Compound, Symmetry, System, Functional, Remark, Result, experiment
Cs4AgIBr2, #10, -, r2SCAN+rVV10, -, energy above hull (E_hull) 97 meV/atom; cohesive energy of the solid 2.72 eV atom⁻¹; theoretical density 3.79 g/cm³; formation enthalpy with spin-orbit coupling -1.379 eV atom⁻¹, -
m-HfO2, -, La on the Hf site paired with In on the Hf site, r2SCAN, the host may rearrange around In_Hf–La_Hf(0), metastable (-1/0) thermodynamic transition level above the valence band edge 0.37 eV, -
NbTaCo, #74, -, PBEsol, -, lowest optical phonon frequency at Γ (imaginary shown as negative) -46.68 1/cm, -
ordered Ge0.1Si0.9, #44, -, MS-B86bl, doubtful: it includes the strain energy of another functional's geometry, formation energy from the elements 0.0 eV atom⁻¹, -
SiO2, Pna21, -, r2SCAN shifted to the HSE06 gap, -, refractive index na at 589 nm 1.46; b-axis refractive index at 589 nm 1.47; c-axis refractive index at 589 nm 1.47, "SiO2 (P3221): refractive index = 1.544 (at 589 nm, in the basal plane, mineralogical reference value); SiO2 (α-quartz, P3121): refractive index = 1.544 (along c, electronic long-wavelength limit, extrapolated from dispersion)"
Ag2CdSiSeS3, #8, -, GW (G0W0@r2SCAN), -, calculated direct band gap 2.12 eV; quasiparticle weight at the valence band maximum 0.77; quasiparticle weight at the conduction band minimum 0.80; calculated fundamental gap including spin–orbit effects 1.99 eV; calculated min. direct gap (incl. SOC) 2.12 eV, -
MnFeAs, #189, -, r2SCAN, -, "plasma energy ħω_p 2.14 eV; vF,rms 2.58 ×10⁵ m/s; product of resistivity and mean free path 28.9 ×10⁻¹⁶ Ω m²; lowest Drude plasma frequency 1.82 eV; highest plasma frequency ωp in any direction 2.68 eV; product of resistivity and electron mean free path along the most favourable axis 18.6 ×10⁻¹⁶ Ω m²", -
CaCu2Se2, P-3m1, -, HSE06, -, atomic volume 20 A^3/atom, -